Simulation summary

SrMg2Ga2N4 [Cm] was studied in HSE06, where its computed bandgap equals 2.99 eV.
SbP [R3m] was studied in HSE06, where its computed bandgap equals 0.00 eV.
Experimentally, unstrained Zr2Si (tetragonal, I4/mcm) has a band gap of 0 eV (metallic, no gap). Within v2-sregTM, Zr2Si [I4/mcm] (-2.4% uniaxial strain along [110]) is found to have a computed bandgap of 0.00 eV.
AuGaSiSe4 [I-4] was studied in r2SCAN+D3(BJ), where its computed bandgap equals 1.50 eV.
Measurements on unstrained CaO (Fm-3m) find a band gap of 7.0 eV. Within HSE06, rock-salt CaO [Fm-3m] (+1.6% uniaxial strain along [110], other dimensions held) is found to have a computed bandgap of 5.27 eV.
ZrPt6Al [P4/mmm] was studied in HSE06, where its computed bandgap equals 0.00 eV.
Within r2SCAN+U, AlVO4 [Cmcm] is found to have a computed bandgap of 3.56 eV.
BaVNiP2 [I-4m2] (-2% biaxial strain in the (001) plane) was studied in OFR2, where its computed bandgap equals 0.00 eV.
In experiments on Os2Si3 (Pbcn), the band gap is 2.3 eV (orthorhombic). Os2Si3 [Pbcn] was studied in r2SCANh, where its computed bandgap equals 1.43 eV.
Within HSE06, TiGeO4 [P21] (4 + 4 superlattice) is found to have a computed bandgap of 5.55 eV.
AsP3O4F4 [P1] was studied in DD-RSH-CAM, where its computed bandgap equals 7.43 eV.
Ti3RhCo5Ir3 [P2/m] was studied in HSE12s, where its computed bandgap equals 0.00 eV.